Laboratory data

As measured, ScNi2Sn (Fm-3m, Z = 4, diffraction) is found to have a unit cell volume of 241.6 Å³.

As measured, CaHCl (PbFCl type, P4/nmm, 6 atoms per cell) is found to have a unit cell volume of 101.8 Å³.

SiO2 (P42/mnm, Z = 2, diffraction) was studied experimentally, and its unit cell volume equals 46.71 Å³.

As measured, AgAlTe2 (chalcopyrite, I-42d, Z = 4, 298 K) is found to have a unit cell volume of 469.9 Å³.